Within r²SCAN+rVV10, HfGa2Br6 in P-31m, no. 162 is found to have a monolayer E_vac − E_VBM of 6.17 eV, an electron affinity (EA) of a single layer of 3.55 eV, a layer height h from lowest to highest nucleus of 3.04 Å, a strain ε of the layer when freed from the bulk of 0.4 %, a bulk layer spacing d of 6.21 Å and a shortest interlayer contact distance d_min of 3.82 Å.

Within r²SCAN+rVV10, Sn2PuI6 in C2/m, no. 12 is found to have a calculated band-gap energy (incl. SOC) of 0.00 eV.

YbZr(PO4)2 in C2 was studied in r²SCAN, where its magnetic moment on the zirconium atom equals 0.14 μB.

Within r²SCAN+rVV10, LaZnBi2 in P4/nmm is found to have a CIELAB lightness L* of 81, an a* value of -1, a yellowness (b*) of 2 and a C* (CIELAB color) of 2.

BeFrCl3 in C2/m, no. 12 was studied in r²SCAN+rVV10 shifted to the HSE06 gap, where its n(589 nm) at 45° from the a axis equals 1.68, its refractive index at 589 nm at 44° to the c axis equals 1.70 and its index of refraction along b at a wavelength of 589 nm equals 1.70.

Sc(Hf) in hafnium disulphide in R-3m, no. 166 was studied in r²SCAN+rVV10 with HSE06 band edges, where its E(0/-1) - E_VBM equals 0.03 eV.

Within GGA-PBEsol, Zr3GeO8 in I-42m, no. 121 (biaxial ε∥ = -1%, (110) plane) is found to have a lowest zone-centre optic mode frequency (negative when imaginary) of 130.9 cm⁻¹, an average ε∞ of 5.254 and a static refractive index n(0) averaged over directions of 2.292.

Ti on Al's site in theta-Al2O3 in C2/m (site 4i at 0.34 0 0.18) was studied in HSE, where its E(+1/0) - E_VBM equals 3.26 eV, its E_CBM - E(+1/0) equals 3.32 eV, its E(0/-1) - E_VBM equals 5.78 eV and its E_CBM - E(0/-1) equals 0.80 eV.

I(Te) in SiAsTe3 in R-3, no. 148 (growth conditions giving the lowest defect formation energy) was studied in r²SCAN+rVV10 with HSE06 band edges (remark: further charges may be stable), where its ΔEf(q = +1) with the Fermi energy at the VBM equals 0.80 eV and its ΔEf(q = -1) with the Fermi energy at the VBM equals 2.80 eV.

Within r²SCAN+U, SnMnF6 in R-3, no. 148 (T = 300 K) is found to have a heat-carrier mean free path (median) of 11 nm, a median speed of heat-carrying phonons of 2.5 km/s and a median lifetime of heat-carrying phonons of 4.6 ps.

rhombohedral antimony tritelluride in R-3m, no. 166 was studied in r²SCAN+D4, where its orientation-averaged shear modulus G equals 18.7 GPa, its isotropic Young's modulus equals 46.1 GPa, its Poisson's ratio of a randomly oriented polycrystal equals 0.229, its elastic stiffness coefficient c11 equals 74.8 GPa, its elastic stiffness coefficient c12 equals 18.6 GPa and its elastic stiffness coefficient c13 equals 16.3 GPa. As measured, it has a shear modulus of 18 GPa (polycrystal, 300 K, resonant ultrasound) and a Young's modulus of 45 GPa (polycrystal, 300 K, resonant ultrasound).

Within r²SCAN+rVV10, a (0001)-oriented surface of tsumoite (bismuth monotelluride) (top layer Te, then Bi, Te, Bi, Te and Bi) is found to have an electron work function of 4.63 eV.

Sc2V2O7 in Fd-3m was studied in r²SCAN+U, where its ratio of bulk to shear moduli (K/G) equals 2.18, its longitudinal acoustic velocity equals 8.99 km/s, its transverse elastic wave velocity vt equals 4.80 km/s, its average sound velocity equals 5.36 km/s, its θD equals 732 K and its minimum phonon thermal conductivity equals 2.2 W/(m K).

Within r²SCAN with spin–orbit coupling, hole transport in OsBa2H6 in Fm-3m, no. 225 is found to have a (S²σ/τ)_max at room temperature of 6.7 ×10¹⁰ W/(m K² s), a (S²σ/τ)_max at T = 600 K of 11 ×10¹⁰ W/(m K² s) and a (S²σ/τ)_max at T = 900 K of 11 ×10¹⁰ W/(m K² s).

Within r²SCAN+rVV10 with HSE06 band edges, Ta(110) on Ta2O5(111) (B-type pentoxide structure) is found to have a barrier height ΦBn of 0.48 eV. Measurements on Ta on Ta2O5 find a Schottky barrier for electrons of 1.5 eV (passive film grown on the metal, in electrolyte, internal photoemission).

Within r²SCAN with HSE06 band edges, V(Zn) in monoclinic zinc tungsten oxide is found to have an E(+3/+2) - E_VBM of 0.58 eV and an E_CBM - E(+3/+2) of 3.81 eV.

In4PN2Sb in P-4m2, no. 115 was studied in r²SCAN (remark: without LO-TO splitting), where its highest Γ-point phonon frequency equals 452 cm⁻¹.

A (001)-oriented surface of ZnCaP in C2/m, no. 12 (12.5 Å thick film) was studied in PBEsol+D3(BJ), where its CBM depth below vacuum equals 2.22 eV.

PtTa in Cmcm, no. 63 (biaxial ε∥ = -1.5%, (010) plane) was studied in GGA-PBEsol, where its density of states within about 0.2 eV of the Fermi energy equals 0.926 states/eV per atom, its average vF equals 3.881 10⁵ m/s, its strain energy per atom equals 9.560 meV/atom and its mean in-plane normal stress in the tension-positive convention equals -6.084 GPa.

Within HSE, N(S) in ZnCdS2 in P-4m2, no. 115 is found to have an E(0/-1) - E_VBM of 0.59 eV and an E_CBM - E(0/-1) of 1.95 eV.

Within r²SCAN+rVV10, PbCs2I3Cl in Immm, no. 71 is found to have a hole effective mass along the b axis of 0.16 mₑ and a mh* along a of 0.35 mₑ.

Within GGA-PBEsol, Zn2BeSe3 in Imm2, no. 44 (in the BeZn2S3 lattice) is found to have a lowest zone-centre optic mode frequency (negative when imaginary) of 53.40 cm⁻¹, an average ε∞ of 6.963 and a static refractive index n(0) averaged over directions of 2.639. Experimentally, unstrained Zn2BeSe3 (alloy, F-43m) has a refractive index of 2.4187 (ellipsometry in the visible).

Within r²SCAN, FeCoGaAl in I-4m2 is found to have a Néel transition temperature of 640 K, a T_MFA of 788 K, a Curie-Weiss temperature θCW of -192 K, an energy span of the magnon dispersion of 441 meV and a largest spin-wave velocity of 110 km/s.

C6H10ClN3 in C2/c, no. 15 was studied in r²SCAN+rVV10, where its formation energy from the elements equals -0.23 eV atom⁻¹.

Within r²SCAN shifted to the HSE06 gap, Cu3As4O6F6 in Cm is found to have a refractive index n for 589 nm light polarised almost normal to the a–b plane of 1.90, an index of refraction along b at a wavelength of 589 nm of 1.95 and a n(589 nm) at 3° from the a axis of 2.02.

Within r²SCAN+rVV10, TlInGa2I8 in I-4m2 is found to have a Tl 6s PDOS per atom integrated over occupied states of 2.0, a thallium 6s band centre (filled states only, valence band top at zero) of -4.10 eV, a Tl 6p PDOS per atom integrated over occupied states of 1.0, an In 5s PDOS per atom integrated over occupied states of 1.9, an indium 5s band centre (filled states only, valence band top at zero) of -2.45 eV and an In 5p PDOS per atom integrated over occupied states of 1.0.

Within r²SCAN+U, Ru3MnCu3CaO12 in R-3, no. 148 is found to have a cell volume per atom of 10.2 Å³/atom.

ScYSi2 in Amm2, no. 38 was studied in r²SCAN, where its interband contribution to ε2 at 3 eV equals 16 and its interband contribution to ε2 at 5 eV equals 10.

Within PET-OMat-S (machine-learned potential), MnCoTe in F-43m (+1.5% uniaxial strain along [111]) is found to have a lowest zone-centre optic mode frequency (negative when imaginary) of 173.7 cm⁻¹.

Within GW (G0W0@r²SCAN), lanthanum diselenide in P21/c, no. 14 is found to have a calculated band gap of 0.84 eV. In the lab, LaSe2 (P21/c) shows a band gap of 1.06 eV (film, optical transmission).

Within r²SCAN, PtPd6V2 in C2/m, no. 12 is found to have a C11 of 253 GPa, a C12 of 157 GPa, a C13 of 144 GPa, a C22 of 256 GPa, a C23 of 159 GPa and a C33 of 253 GPa.

Ni6WV in P4/mmm, no. 123 was studied in r²SCAN, where its majority-minus-minority spin polarisation of the current equals 4 %, its lowest plasma frequency ωp along any direction equals 3.08 eV, its max. eigenvalue of the ωp tensor equals 4.60 eV, its electron mean free path–resistivity product λρ_0 equals 11.4 10⁻¹⁶ Ω m², its resistivity times electron mean free path along the axis where the product is smallest equals 9.3 10⁻¹⁶ Ω m² and its worst-axis ρλ product equals 21.0 10⁻¹⁶ Ω m².